Computed values

BEEF-vdW run on GaInY4N2 (space group P-6m2, No. 187) finished: formation energy from the elements = -1.04 eV per atom
PET-MAD-S 1.6 (machine-learned potential) run on BeCsF3 (space group P212121, No. 19) (remark: doubtful) finished: mean atomic volume = 18.1 A^3/atom; vs experimental value: BeCsF3 (Pnma): volume 18.54 Å³/atom (diffraction)
r²SCAN run on SnZnCo2 (space group Fm-3m, No. 225) finished: tin 5p occupation number per atom = 3.3, normalized first moment of the occupied Sn 5p projected density of states about EF = -4.36 eV
r²SCAN + SOC run on barium hexafluoroantimonate (space group P-1, No. 2), electrons as charge carriers finished: maximum power factor per unit relaxation time (PF/τ) at 300 K = 3.6 ×10¹⁰ W/(m K² s), maximum power factor per unit relaxation time (PF/τ) at 600 K = 9.5 ×10¹⁰ W/(m K² s), maximum power factor per unit relaxation time (PF/τ) at 900 K = 15 ×10¹⁰ W/(m K² s)
r²SCAN+rVV10 run on Np3Rb4S10 (space group I4/mmm, No. 139) finished: nearest-neighbour bond length d(Np–S) = 2.44 angstrom, nearest-neighbour bond length d(Rb–S) = 3.34 angstrom
HSE06 run on NaHClBr (space group Cm), (010) surface, 8.8 Å film finished: calculated energy band gap = 5.54 eV
r²SCAN shifted to the HSE06 gap run on AgMg(CO3)2 (space group P-1) finished: real part of the refractive index at 589 nm with the electric field 60° off the b axis = 1.76, n(589 nm) at 30° from c = 2.51, index of refraction at 21° to the a-axis for a wavelength of 589 nm = 2.90
r²SCAN run on PtIrLa (space group Imma, No. 74) finished: bulk modulus B = 130 GPa
r²SCAN run on PbGa2O4 (space group Ama2) finished: maximum polar-mode LO frequency ωLO = 794 1/cm
r²SCAN run on AuCu3Sr2Ge4 (space group P-4m2, No. 115) finished: ρλ along the worst axis = 18.5 ×10⁻¹⁶ Ω m²
r²SCAN run on Cu3SrSi4O12 (space group Im-3, No. 204) (remark: doubtful: two programs disagree under PBEsol) finished: Poisson's ratio (Hill) = 0.228, polycrystalline longitudinal sound velocity = 9.501 km/s
r²SCAN+rVV10 run on P6/mmm YSi2(11-20) on I-42d AgInS2(101) (remark: this method failed a lab check: work of separation) finished: interfacial work of separation = 0.915 J/m2
r²SCAN run on SrSnP2O8 (space group C2/m, No. 12) finished: calculated direct band gap = 4.78 eV, calculated SOC-corrected band gap = 4.62 eV; vs experimental value: SrSnP2O8 (phase not stated): optical gap 3.76 eV (UV absorption edge, UV-Vis absorption)
r²SCAN+rVV10 run on cubic LaTe(100)/rhombohedral MgCO3(10-14) interface (remark: this method failed a lab check: work of separation) finished: interfacial work of separation = 0.54 J/m2
r²SCAN run on Ba2SrInO (space group P4/mmm) finished: mean atomic volume = 31.7 A^3/atom
GFN1-xTB (tight binding) run on PbSn2Si5 (space group P-42m, No. 111), ε_[001] = -2.25%, uniaxial (remark: without LO-TO splitting) finished: highest Γ-point phonon frequency = 422 1/cm
HSE12s run on Sn12Cr (space group Im-3, No. 204) finished: electronic density of states near the Fermi level (within about 0.4 eV) = 0.461 states/eV per atom, spin polarisation near the Fermi level = 3.50 %, max. atomic spin moment ms = 4.435 μ_B
r²SCAN run on Pd3Na2O4 (space group Immm, No. 71) finished: me* = 2.10 mₑ
r²SCAN+rVV10 with HSE06 band edges run on TiO2(101) (I41/amd)/M'-GdTaO4(010) heterojunction (remark: 4f levels left out) finished: valence band step from GdTaO4 to TiO2 = 0.257 eV, conduction band step from GdTaO4 to TiO2 = -1.75 eV
HSE06 run on MoSTe (space group C2/m, No. 12), in the HfSTe lattice finished: net magnetization = 0.68 μB/atom
r²SCAN + SOC run on Bi2Ca2Ba2Se (space group I4/mmm, No. 139), electrons as charge carriers (remark: The undoped crystal's own electrons and holes change the coefficient by 10 μV/K or more up to 10¹⁸ per cm³ at 600 K and up to 10¹⁹ at 900 K, and the second set's often at heavier doping and lower temperature too. Those values hang on the gap, and on giving electrons and holes the same relaxation time. r2SCAN usually makes a gap too narrow. HSE06 gives these bands a gap of 0.45 eV) finished: peak τ-scaled power factor σS²/τ at 900 K under the constraint abs(S) ≥ 100 μV K⁻¹ = 13 ×10¹⁰ W/(m K² s)
the study of adsorption in HSE06+D4 (starting from r²SCAN+rVV10's structures) run on Zn2Mo3O8 (space group P63mc), (11-20) surface, slab: large finished: CO adsorption energy (HSE06+D4) = -0.71 eV
HSE06 run on potassium bromate (space group R3m, No. 160) finished: calculated direct band gap = 5.20 eV, calculated SOC-corrected band gap = 5.11 eV
r²SCAN run on Sn3ZnSc5 (space group P63/mcm, No. 193), 119Sn Mössbauer spectrum finished: isomer shift at Sn nuclei (CaSnO3 or SnO2 standard) = 1.78 mm/s, quadrupolar splitting for Sn = -0.82 mm/s, electric field gradient Vzz at Sn = 9.53 ×10²¹ V/m², quadrupole asymmetry parameter for tin = 0.47